According to r2SCAN meta-GGA, monoclinic K3AlGa2Sb3H3 (No. 8) has an average electronic part of the relative permittivity of 7.069 and a directionally averaged long-wavelength refractive index of 2.659.
According to HSE06 hybrid DFT, the (001) facet of orthorhombic cesium thiocyanate (CsSCN) (No. 62) (outermost layer S, subsurface Cs, from the bulk band edges) has a surface electron affinity χ of 0.68 eV.
At the r2SCAN meta-GGA level, tetragonal NiPd4Pt4 (No. 139) shows a saturation magnetic polarisation Js of 0.38 T and a spin polarization P at the Fermi energy of -49 %.
According to HSE06+BSE, orthorhombic RbO2Cl (No. 63) (+3.6% shear strain between [001] and [100]) has a lowest direct exciton binding energy of 3.400 eV and an E_opt (first bright exciton) of 3.876 eV.
According to r²SCAN+rVV10 with HSE06 band edges, P on Si's site in Si2Se3S (Cm) has a number of unpaired spins in charge state +1 of 0.00, a number of unpaired spins in charge state 0 of 1 and a number of unpaired spins in charge state -1 of 0.00.
According to HSE06 hybrid DFT, orthorhombic Cs3CuCl5 (No. 72) has a size of the largest magnetic moment inside any copper atomic sphere of 0.70 Bohr magnetons.
At the r²SCAN with HSE06 band edges level, Pm on Li's site in LiH (Fm-3m) (in the growth that favours it most) shows a formation energy ΔEf with the Fermi level at the center of the bandgap of 1.42 eV.
According to r2SCAN meta-GGA, orthorhombic ScTi2 (No. 63) has a shortest Ti–Ti distance of 2.85 Å and a nearest-neighbour bond length d(Sc–Ti) of 3.00 Å.
At the r²SCAN+D3(BJ)-ATM level, AgAl3As2Se2 (P-4m2) shows a formation energy of -0.65 eV/atom.
At the HSE06 hybrid DFT level, rhombohedral potassium hexanitroruthenate(II) (K4Ru(NO2)6) (No. 148) shows a calculated VBM–CBM gap of 4.05 eV.
At the HSE06 hybrid DFT level, monoclinic BaSbO3 (No. 12) (+1.5% uniaxial strain along [001]) shows a calculated direct band gap of 2.703 eV, a strain energy per atom of 1.708 meV/atom and a longitudinal stress in uniaxial tension (+) or compression (−) of 2.536 GPa. In experiments on unstrained BaSbO3 (breathing-distorted cubic perovskite, Fm-3m), the smallest direct gap is 2.54 eV (powder, 300 K, diffuse reflectance spectroscopy).
At the r2SCAN meta-GGA level, monoclinic VXe15N16H16O48F32 (No. 8) (remark: the magnetic order is undecided) shows a largest atomic magnetic moment of 0.40 Bohr magnetons and a saturation magnetic polarisation Js of 0.02 T.
At the r²SCAN+rVV10 shifted to the HSE06 gap level, Cu2AsBr5 (P1) shows a calculated optical absorption onset relative to Eg of 0.24 eV, an energy at which direct absorption first reaches 10 per micrometre of 2.05 eV and a maximum theoretical PV efficiency for a 0.5-micrometer-thick absorber (direct absorption only) of 19.3 %.
According to GGA-PBEsol, trigonal BaCaZn2Ge2 (No. 164) has a lowest ω_opt(Γ) (< 0 if imaginary) of 56.38 cm⁻¹.
At the r2SCAN meta-GGA level, tetragonal ZrTaV2Ge2 (No. 99) shows a volume dependence of the magnetic moment, ∂ln m/∂ln V of 9.13 and a bulk modulus of elasticity of 164 GPa.
According to r2SCAN meta-GGA, a Bi/InGaP2(001) stack has a γ_int of 0.56 J/m2.